Crystal & Symmetry & System & Theory & Remark & Result & measured \\
\hline
SnSTe & Pmna, #53 & - & HSE06 & doubtful: a label or description may not fit the structure that was computed & density of electronic states g(E) within roughly 0.4 eV on either side of the Fermi level 0.093 states/eV per atom & - \\
Pt3NiAl4 & P4/mmm & neutral Pt vacancy (14-fold site), 32-atom cell & r2SCAN & - & density of electronic states g(E) within roughly 0.4 eV on either side of the Fermi level 0.341 states/eV per atom & - \\
CsNpAgS3 & Cmcm & +1.2% biaxial strain in the (001) plane & vdW-DF2 & - & density of electronic states g(E) within roughly 0.4 eV on either side of the Fermi level 0.581 states/eV per atom; near-E_F spin polarization 100 %; highest spin magnetic moment among all atomic sites 3.201 Bohr magnetons & - \\
CaRu2P2 & I4/mmm, #139 & neutral calcium vacancy defect, 25-atom supercell & r2SCAN+rVV10 & - & density of electronic states g(E) within roughly 0.4 eV on either side of the Fermi level 0.354 states/eV per atom & - \\
Hf2In5 & P4/mbm & - & PBEsol & - & density of electronic states g(E) within roughly 0.4 eV on either side of the Fermi level 0.516 states/eV per atom & - \\
Sr2AuGe3 & Fmmm, #69 & silver incorporated on the gold sublattice, 1 out of 4 & PBEsol & - & density of electronic states g(E) within roughly 0.4 eV on either side of the Fermi level 0.272 states/eV per atom & - \\
Hf3ZrO & P1, #1 & neutral oxygen self-interstitial, 30-atom supercell & PBEsol & - & density of electronic states g(E) within roughly 0.4 eV on either side of the Fermi level 0.598 states/eV per atom & - \\
MgPt2Zn3 & Cmmm, #65 & - & HSE06 & - & density of electronic states g(E) within roughly 0.4 eV on either side of the Fermi level 0.263 states/eV per atom & - \\
SrZn2Pd3 & P6/mmm & - & LDA & - & density of electronic states g(E) within roughly 0.4 eV on either side of the Fermi level 0.320 states/eV per atom & - \\
Y2TiMoCSi2 & Cm, #8 & Cm ordering, 100% unlike pairs & HSE06 & - & density of electronic states g(E) within roughly 0.4 eV on either side of the Fermi level 0.393 states/eV per atom & - \\
CaLaPt4 & F-43m, #216 & nickel incorporated on the platinum sublattice, 1 out of 16 & HSE06 & - & density of electronic states g(E) within roughly 0.4 eV on either side of the Fermi level 0.514 states/eV per atom & - \\
L10 CoPt & - & - & PBEsol & - & density of electronic states g(E) within roughly 0.4 eV on either side of the Fermi level 1.168 states/eV per atom; near-E_F spin polarization -54.15 %; highest spin magnetic moment among all atomic sites 1.883 Bohr magnetons & ordered moment = 1.7 μB (for Co, on a powder) \\
ZrP & R3m, #160 & sulfur incorporated on the phosphorus sublattice (site 2 of 2), 1 out of 14 & r2SCAN & - & density of electronic states g(E) within roughly 0.4 eV on either side of the Fermi level 0.309 states/eV per atom & - \\
La3Y3InGa2Ge3 & C2, #5 & biaxial ε_∥ = +1.5%, (001) plane & r2SCAN & - & density of electronic states g(E) within roughly 0.4 eV on either side of the Fermi level 0.689 states/eV per atom; strain energy E_s 5.187 meV per atom; mean in-plane normal stress in the tension-positive convention 2.016 GPa & - \\
AuAsF4 & Pmn21 & - & LDA & - & density of electronic states g(E) within roughly 0.4 eV on either side of the Fermi level 0.115 states/eV per atom & - \\
Ti4Ni2P3 & Amm2 & - & mBEEF & - & density of electronic states g(E) within roughly 0.4 eV on either side of the Fermi level 0.538 states/eV per atom & - \\